YPt8P2 (space group C2/m) by r2SCAN (remark: metallic, and in good metals electrons carry most of the heat) → κel at 300 K from the Wiedemann–Franz relation 22 W m-1 K-1, K/μ 3.66, longitudinal sound velocity 4.11 km/s, transverse acoustic velocity 1.84 km/s, vm 2.07 km/s, ΘD 244 K, glass limit of κ_lat 0.68 W m-1 K-1
Li2CuAs (space group P63/mmc) by r2SCAN (remark: metallic, and in good metals electrons carry most of the heat) → κel at 300 K from the Wiedemann–Franz relation 19 W m-1 K-1, K/μ 1.36, longitudinal sound velocity 5.12 km/s, transverse acoustic velocity 3.12 km/s, vm 3.44 km/s, ΘD 417 K, glass limit of κ_lat 1.0 W m-1 K-1
NbMo3 (space group Fm-3m) by r2SCAN (remark: metallic, and in good metals electrons carry most of the heat) → κel at 300 K from the Wiedemann–Franz relation 130 W m-1 K-1, K/μ 2.34, longitudinal sound velocity 6.32 km/s, transverse acoustic velocity 3.30 km/s, vm 3.69 km/s, ΘD 435 K, glass limit of κ_lat 1.1 W m-1 K-1
Y2PdGe (space group Amm2) by r2SCAN (remark: metallic, and in good metals electrons carry most of the heat) → κel at 300 K from the Wiedemann–Franz relation 18 W m-1 K-1, K/μ 2.18, longitudinal sound velocity 4.64 km/s, transverse acoustic velocity 2.47 km/s, vm 2.76 km/s, ΘD 290 K, glass limit of κ_lat 0.66 W m-1 K-1
PrRu2Ge2 (space group I4/mmm) by r2SCAN (remark: metallic, and in good metals electrons carry most of the heat) → κel at 300 K from the Wiedemann–Franz relation 44 W m-1 K-1, K/μ 1.87, longitudinal sound velocity 5.07 km/s, transverse acoustic velocity 2.83 km/s, vm 3.15 km/s, ΘD 355 K, glass limit of κ_lat 0.85 W m-1 K-1
Y3Mg3PtSi2 (space group P-62m) by r2SCAN (remark: metallic, and in good metals electrons carry most of the heat) → κel at 300 K from the Wiedemann–Franz relation 16 W m-1 K-1, K/μ 1.44, longitudinal sound velocity 5.53 km/s, transverse acoustic velocity 3.32 km/s, vm 3.67 km/s, ΘD 394 K, glass limit of κ_lat 0.88 W m-1 K-1
Zr2Ti2GeSi (space group P4mm) by r2SCAN (remark: metallic, and in good metals electrons carry most of the heat) → κe at 300 K (Wiedemann–Franz, PBEsol) 18 W m-1 K-1, K/μ 1.73, longitudinal sound velocity 6.33 km/s, transverse acoustic velocity 3.62 km/s, vm 4.02 km/s, ΘD 457 K, glass limit of κ_lat 1.1 W m-1 K-1
Y4Al2O (space group I4/mmm) by r2SCAN (remark: without scattering by electrons; metallic, and in good metals electrons carry most of the heat; the lattice part leaves out scattering by electrons, so may be too high) → κe at 300 K (Wiedemann–Franz, PBEsol) 8.30 W m-1 K-1, κL along a at 300 K (BTE, r2SCAN) 3.33 W m-1 K-1, lattice thermal conductivity along the b axis at 300 K (BTE, r2SCAN) 3.33 W m-1 K-1, c-axis phonon thermal conductivity κph at T = 300 K (Boltzmann transport equation, r²SCAN meta-GGA) 1.18 W m-1 K-1, average lattice thermal conductivity κL at 300 K without isotope scattering (Boltzmann transport equation, r2SCAN) 2.61 W m-1 K-1, κL along the highest-κ direction at 300 K (r2SCAN, BTE) 3.33 W m-1 K-1
SmNi4Si (space group Cmmm) by r2SCAN (remark: metallic, and in good metals electrons carry most of the heat) → κel at 300 K from the Wiedemann–Franz relation 43 W m-1 K-1, K/μ 2.27, longitudinal sound velocity 5.56 km/s, transverse acoustic velocity 2.93 km/s, vm 3.28 km/s, ΘD 409 K, glass limit of κ_lat 1.1 W m-1 K-1
CoPd2 (space group I4/mmm) by r2SCAN (remark: metallic, and in good metals electrons carry most of the heat) → κe at 300 K (Wiedemann–Franz, PBEsol) 240 W m-1 K-1, K/μ 2.51, longitudinal sound velocity 4.98 km/s, transverse acoustic velocity 2.54 km/s, vm 2.85 km/s, ΘD 353 K, glass limit of κ_lat 0.97 W m-1 K-1
CaLaCuAu (space group F-43m) by r2SCAN (remark: metallic, and in good metals electrons carry most of the heat) → κel at 300 K from the Wiedemann–Franz relation 25 W m-1 K-1, K/μ 2.56, longitudinal sound velocity 3.48 km/s, transverse acoustic velocity 1.76 km/s, vm 1.97 km/s, ΘD 203 K, glass limit of κ_lat 0.47 W m-1 K-1
Hf4C3N (space group R-3m) by r2SCAN (remark: metallic, and in good metals electrons carry most of the heat) → κel at 300 K from the Wiedemann–Franz relation 55 W m-1 K-1, K/μ 1.26, longitudinal sound velocity 6.35 km/s, transverse acoustic velocity 3.95 km/s, vm 4.35 km/s, ΘD 561 K, glass limit of κ_lat 1.5 W m-1 K-1
Zr4AuIn3 (space group P4/mmm) by r2SCAN (remark: metallic, and in good metals electrons carry most of the heat) → κel at 300 K from the Wiedemann–Franz relation 29 W m-1 K-1, K/μ 2.04, longitudinal sound velocity 4.49 km/s, transverse acoustic velocity 2.44 km/s, vm 2.73 km/s, ΘD 293 K, glass limit of κ_lat 0.68 W m-1 K-1
NiPtSi2 (space group P21/m), temp. 300 K by r2SCAN (remark: metallic, and in good metals electrons carry most of the heat; the lattice part leaves out scattering by electrons, so may be too high) → κel at 300 K from the Wiedemann–Franz relation 34 W m-1 K-1, κph 5.7 W m-1 K-1, κ_lat without phonon-isotope scattering 5.7 W m-1 K-1, lattice thermal conductivity of a polycrystal with 100 nm grains 3.5 W m-1 K-1, phonon thermal diffusivity 2.1 mm²/s, CV 2.73 MJ/(m³ K), anharmonic phonon linewidth as a percentage of phonon frequency (weighted by heat capacity) 1.7
RuPt (space group P4/nmm) by r2SCAN (remark: metallic, and in good metals electrons carry most of the heat) → κel at 300 K from the Wiedemann–Franz relation 79 W m-1 K-1, K/μ 2.04, longitudinal sound velocity 5.37 km/s, transverse acoustic velocity 2.92 km/s, vm 3.26 km/s, ΘD 399 K, glass limit of κ_lat 1.1 W m-1 K-1
ScRu4Sn3 (space group I4/mmm) by r2SCAN (remark: metallic, and in good metals electrons carry most of the heat) → κel at 300 K from the Wiedemann–Franz relation 140 W m-1 K-1, K/μ 1.87, longitudinal sound velocity 5.67 km/s, transverse acoustic velocity 3.17 km/s, vm 3.53 km/s, ΘD 415 K, glass limit of κ_lat 1.0 W m-1 K-1
tantalum diantimonide (TaSb2) (space group C2/m) by r2SCAN (remark: metallic, and in good metals electrons carry most of the heat) → κe at 300 K (Wiedemann–Franz, PBEsol) 16 W m-1 K-1, K/μ 1.39, longitudinal sound velocity 4.55 km/s, transverse acoustic velocity 2.76 km/s, vm 3.05 km/s, ΘD 321 K, glass limit of κ_lat 0.70 W m-1 K-1
Mg3Rh4Al (space group P4/mmm) by r2SCAN (remark: metallic, and in good metals electrons carry most of the heat) → κel at 300 K from the Wiedemann–Franz relation 150 W m-1 K-1, K/μ 1.85, longitudinal sound velocity 5.80 km/s, transverse acoustic velocity 3.25 km/s, vm 3.62 km/s, ΘD 444 K, glass limit of κ_lat 1.2 W m-1 K-1
NiRh3Al4 (space group P4/mmm) by r2SCAN (remark: metallic, and in good metals electrons carry most of the heat) → κel at 300 K from the Wiedemann–Franz relation 91 W m-1 K-1, K/μ 2.06, longitudinal sound velocity 6.63 km/s, transverse acoustic velocity 3.60 km/s, vm 4.02 km/s, ΘD 510 K, glass limit of κ_lat 1.4 W m-1 K-1
SrIrGa6 (space group P4/mmm) by r2SCAN (remark: metallic, and in good metals electrons carry most of the heat) → κel at 300 K from the Wiedemann–Franz relation 32 W m-1 K-1, K/μ 2.31, longitudinal sound velocity 4.12 km/s, transverse acoustic velocity 2.16 km/s, vm 2.41 km/s, ΘD 268 K, glass limit of κ_lat 0.65 W m-1 K-1
Y3Ru2Au (space group P4/mmm) by r2SCAN (remark: metallic, and in good metals electrons carry most of the heat) → κel at 300 K from the Wiedemann–Franz relation 71 W m-1 K-1, K/μ 2.62, longitudinal sound velocity 4.27 km/s, transverse acoustic velocity 2.15 km/s, vm 2.41 km/s, ΘD 261 K, glass limit of κ_lat 0.63 W m-1 K-1
CoZnSb (space group F-43m) by r2SCAN (remark: metallic, and in good metals electrons carry most of the heat) → κel at 300 K from the Wiedemann–Franz relation 55 W m-1 K-1, K/μ 2.77, longitudinal sound velocity 4.68 km/s, transverse acoustic velocity 2.31 km/s, vm 2.59 km/s, ΘD 303 K, glass limit of κ_lat 0.79 W m-1 K-1
MgZrCu4 (space group F-43m) by r2SCAN (remark: metallic, and in good metals electrons carry most of the heat) → κel at 300 K from the Wiedemann–Franz relation 30 W m-1 K-1, K/μ 2.09, longitudinal sound velocity 5.42 km/s, transverse acoustic velocity 2.93 km/s, vm 3.27 km/s, ΘD 401 K, glass limit of κ_lat 1.1 W m-1 K-1
TiWRh6 (space group P-6m2) by r2SCAN (remark: metallic, and in good metals electrons carry most of the heat) → κel at 300 K from the Wiedemann–Franz relation 53 W m-1 K-1, K/μ 1.99, longitudinal sound velocity 6.13 km/s, transverse acoustic velocity 3.36 km/s, vm 3.75 km/s, ΘD 463 K, glass limit of κ_lat 1.2 W m-1 K-1
molybdenum diphosphide (MoP2) (space group C2/m) by r2SCAN (remark: metallic, and in good metals electrons carry most of the heat) → κel at 300 K from the Wiedemann–Franz relation 15 W m-1 K-1, K/μ 1.48, longitudinal sound velocity 7.69 km/s, transverse acoustic velocity 4.58 km/s, vm 5.07 km/s, ΘD 617 K, glass limit of κ_lat 1.6 W m-1 K-1
Y2PdAg (space group P4/mmm) by r2SCAN (remark: metallic, and in good metals electrons carry most of the heat) → κel at 300 K from the Wiedemann–Franz relation 41 W m-1 K-1, K/μ 3.03, longitudinal sound velocity 4.07 km/s, transverse acoustic velocity 1.95 km/s, vm 2.19 km/s, ΘD 230 K, glass limit of κ_lat 0.55 W m-1 K-1
BaRh2Ge2 (space group I4/mmm) by r2SCAN (remark: metallic, and in good metals electrons carry most of the heat) → κe at 300 K (Wiedemann–Franz, PBEsol) 38 W m-1 K-1, K/μ 1.64, longitudinal sound velocity 4.12 km/s, transverse acoustic velocity 2.39 km/s, vm 2.65 km/s, ΘD 284 K, glass limit of κ_lat 0.64 W m-1 K-1
Cu5In (space group P-62m) by r2SCAN (remark: metallic, and in good metals electrons carry most of the heat) → κel at 300 K from the Wiedemann–Franz relation 160 W m-1 K-1, K/μ 3.66, longitudinal sound velocity 4.48 km/s, transverse acoustic velocity 2.00 km/s, vm 2.26 km/s, ΘD 286 K, glass limit of κ_lat 0.85 W m-1 K-1
Sr2AuZn (space group Amm2) by r2SCAN (remark: metallic, and in good metals electrons carry most of the heat) → κel at 300 K from the Wiedemann–Franz relation 28 W m-1 K-1, K/μ 2.47, longitudinal sound velocity 2.92 km/s, transverse acoustic velocity 1.50 km/s, vm 1.68 km/s, ΘD 160 K, glass limit of κ_lat 0.34 W m-1 K-1
TiNbMoAl (space group P4mm) by r2SCAN (remark: metallic, and in good metals electrons carry most of the heat) → κel at 300 K from the Wiedemann–Franz relation 24 W m-1 K-1, K/μ 2.10, longitudinal sound velocity 6.29 km/s, transverse acoustic velocity 3.39 km/s, vm 3.79 km/s, ΘD 444 K, glass limit of κ_lat 1.1 W m-1 K-1
hcp rhenium by r2SCAN (remark: metallic, and in good metals electrons carry most of the heat) → κel at 300 K from the Wiedemann–Franz relation 49 W m-1 K-1, K/μ 2.14, longitudinal sound velocity 5.48 km/s, transverse acoustic velocity 2.94 km/s, vm 3.28 km/s, ΘD 399 K, glass limit of κ_lat 1.1 W m-1 K-1; vs experimental value: longitudinal speed of sound 5.3 km/s (polycrystal), transverse speed of sound 2930 m/s, or 2.93 km/s (hcp), Debye temperature 416 K (low-temperature value)
Cu2TiSb (space group P4/mmm) by r2SCAN (remark: metallic, and in good metals electrons carry most of the heat) → κel at 300 K from the Wiedemann–Franz relation 41 W m-1 K-1, K/μ 2.04, longitudinal sound velocity 5.15 km/s, transverse acoustic velocity 2.80 km/s, vm 3.13 km/s, ΘD 375 K, glass limit of κ_lat 0.97 W m-1 K-1